We ran DFT (PBEsol) on LaNi2ZnAl4 [Immm] and found that its magnetic moment is 0.00 μ_B/atom. When cesium trichlorochromate(II) (CsCrCl3) [No. 221] is calculated with r2SCAN+rVV10, the magnetic moment is 0.80 μ_B/atom. When LiNi3O6 [No. 146] is calculated with r2SCAN+U, the maximum on-site magnetic moment is 1.11 Bohr magnetons, the saturation magnetisation μ_0M_s is 0.13 T and the modulus of the electron spin polarization P(E_F) is 100 %. When ordered ZnS0.5Te0.5 [No. 160] (+2.25% equibiaxial strain in (0001)) is calculated with DFT (PBE), the E(ε) − E(0) is 8.712 meV/atom and the average in-plane stress (σ_xx + σ_yy)/2 (tensile > 0) is 2.369 GPa. When caesium platinide (Cs2Pt) [No. 164] is calculated with a calculation of effective masses (r2SCAN on HSE06+D3's structure, without spin-orbit coupling), the hole effective mass in the lightest direction is 0.99 mₑ, the hole effective mass in the heaviest direction is 8.50 mₑ, the energy separation between the highest and second-highest valence bands at the VBM k-point is 0.20 eV, the minimum energy separation to the next conduction band for states near the CBM is 1.08 eV, the minimum splitting between the top two valence bands near the VBM is 0.09 eV and the average effective mass of the heavier carrier (r2SCAN) is 2.41 mₑ. When Br2Cl2O4Si3 [No. 80] is calculated with DFT (r2SCAN), the E_hull (compound itself excluded from the hull) is 19 meV/atom. When C2Ta [No. 191] is calculated with DFT (LDA), the mean density of states in a window of roughly ±0.2 eV centred on E_F is 0.449 states/eV per atom, the ⟨v_F⟩ is 7.955 10⁵ m/s, the orientationally averaged unscreened plasma frequency is 10.30 eV, the in-plane Drude plasma frequency is 10.30 eV, the ħω_p,c is 10.31 eV and the direction-averaged resistivity scaling figure of merit (ρ_0λ) is 4.311 10⁻¹⁶ Ω m². We ran DFT (r2SCAN) on Ba4P4Ti [No. 218] and found that its magnetic moment is 0.00 μ_B/atom. Experiment gives AlTaO4 (C2/m) a volume of 11.73 Å³/atom (diffraction). We ran DFT (r2SCAN) on aluminum orthotantalate (AlTaO4) [No. 14] and found that its volume per atom is 10.3 A^3/atom. We ran DFT (r2SCAN) on GeTeZr [No. 129] and found that its E_form is -0.89 eV per atom. When MoPt [Pmma] (+1.5% biaxial strain in the (010) plane) is calculated with DFT (LDA), the mean density of states in a window of roughly ±0.2 eV centred on E_F is 0.692 states/eV per atom, the ⟨v_F⟩ is 4.038 10⁵ m/s, the E(ε) − E(0) is 12.41 meV/atom and the average in-plane stress (σ_xx + σ_yy)/2 (tensile > 0) is 9.698 GPa. When a (110) film of InP (about 8 Å thick, with As for the outermost P) is calculated with DFT (PBEsol), the IP is 4.93 eV. We ran DFT (r2SCAN) on Be16C9U [No. 194] and found that its volume per atom is 7.4 A^3/atom. We ran r2SCAN with independent particles and HSE06's gap, where absorption reaches 1 per μm on ordered Rb0.5Na0.5SnP [No. 187] (gap: HSE06, wavelength: 589, thickness: 500) and found that its absorption onset (α = 1 μm⁻¹) is 1.08 eV. When LaO4SrTi [No. 63] is calculated with DFT (r2SCAN), the E_form is -3.37 eV per atom. We ran r2SCAN+U on iron(III) oxyfluoride (FeOF) [No. 1] and found that its E_form is -2.09 eV per atom. Experimentally, In0.25Ga0.75N (alloy, wurtzite, P63mc) has a band gap of 2.71 eV (film, spectroscopic ellipsometry). When ordered In0.25Ga0.75N [No. 31] is calculated with hybrid DFT (HSE06), the theoretical electronic band gap is 2.38 eV. When a sheet of ZrTe2 [P-3m1] (3 layers) is calculated with PBE+D3(BJ), the cleavage energy is 0.61 J/m2. We ran r2SCAN, of the electrons alone, at long wavelengths on mercury diiodate (Hg(IO3)2) [No. 14] and found that its n_max − n_min is 0.284 and its optical index n is 2.142. Experiment gives Cu2S4SiSr (phase not stated) a density of 3.825 g/cm³ (X-ray density, trigonal). When Cu2S4SiSr [No. 121] is calculated with r2SCAN+rVV10, the mass density is 3.97 g cm⁻³, the E_hull (compound itself excluded from the hull) is 31 meV/atom and the cohesive energy is 4.46 eV per atom. When a sheet of In2SeS [R3m] (2 layers) is calculated with PET-OMAD-S+D3(BJ) (machine-learned potential), the cleavage energy is 0.49 J/m2. When Ca2Fe2O7 [No. 227] is calculated with r2SCAN+U, the mass density is 4.13 g cm⁻³, the E_hull (compound itself excluded from the hull) is 145 meV/atom and the DOS(E_F) is 0.13 per eV per atom. We ran r2SCAN+rVV10 on AlInTe4Zn [No. 82] and found that its magnetic moment is 0.00 μ_B/atom. When LuN4Ta3 [No. 194] is calculated with DFT (r2SCAN), the mass density is 14.43 g cm⁻³, the E_hull (compound itself excluded from the hull) is 49 meV/atom, the cohesive energy is 7.41 eV per atom and the DOS(E_F) is 0.019 per eV per atom. We ran DFT (PBE) on NaCl-type strontium monosulfide and found that its modulus of rigidity (Hill average) is 32.37 GPa, its VRH-averaged elastic modulus E is 79.48 GPa, its second-order elastic constant C11 is 108.2 GPa, its second-order elastic constant C12 is 18.85 GPa, its second-order elastic constant C44 is 26.04 GPa and its maximum phonon frequency at Γ (simulation cell) is 211.1 cm⁻¹. When 4H-SiC, doped with 10^19.4 cm⁻³ Al, grown at 2200 °C with anion share 0.9 and 10^−1 bar of hydrogen is calculated with r2SCAN (remark: hydrogen from H2 or its compound with the anion, whichever gives it the lower chemical potential), the log₁₀ of the hole density in cm⁻³ is 18.64, the thermal ionisation energy of the acceptor is 0.160 eV and the solute supersaturation Δμ is -1.18 eV. We ran r2SCAN+rVV10 on AuRb3Sn4 [No. 59] and found that its B_0 is 18 GPa. We ran DFT (PBEsol) on Ag2NaSb [No. 225] (remark: without LO-TO splitting) and found that its highest optical phonon frequency at Γ is 196 cm⁻¹. We ran PBEsol+DMFT at 600 K, paramagnetic on AlMnO3 [No. 2] and found that its largest instantaneous local magnetic moment along one axis from DMFT is 3.98 Bohr magnetons, its maximum single-axis long-lived local moment of the paramagnetic phase from DMFT is 3.9 Bohr magnetons and its PM-phase electronic gap within DMFT is 2.4 eV. When Mo2AsP [P-6m2] is calculated with DFT (PBEsol), the volume per atom is 14.9 A^3/atom. We ran DFT (PBE) on magnesium metasilicate (MgSiO3) [No. 12] and found that its lowest optical phonon frequency at Γ (imaginary shown as negative) is 141.9 cm⁻¹. We ran vdW-DF-cx on ClRhTe [No. 59] and found that its sliding energy barrier is 6.94 meV/Å² and its barrier height for layer gliding (at the higher-barrier gap where there are two) is 6.94 meV/Å².